C16H6N4O4 (P21) by r2SCAN with spin–orbit coupling => E_g (r2SCAN+SOC) 1.42 eV
C8H9NO (P-1) by r2SCAN with spin–orbit coupling => E_g (r2SCAN+SOC) 3.60 eV
CsRbCu2F8 (I-4) by r2SCAN with spin–orbit coupling => E_g (r2SCAN+SOC) 1.80 eV
NaRhSi2O6 (C2/c) by r2SCAN with spin–orbit coupling => E_g (r2SCAN+SOC) 2.09 eV
ThH2S (Pmmn) by r2SCAN with spin–orbit coupling => E_g (r2SCAN+SOC) 2.23 eV
Zn2InGaO5 (P63/mmc) by r2SCAN with spin–orbit coupling => E_g (r2SCAN+SOC) 1.80 eV; vs observed: band gap 3.16 eV (powder, diffuse reflectance)
C18H16ClNO (P21) by r2SCAN with spin–orbit coupling => E_g (r2SCAN+SOC) 3.40 eV
RbAg2AsS4 (I-42m) by r2SCAN with spin–orbit coupling => E_g (r2SCAN+SOC) 1.00 eV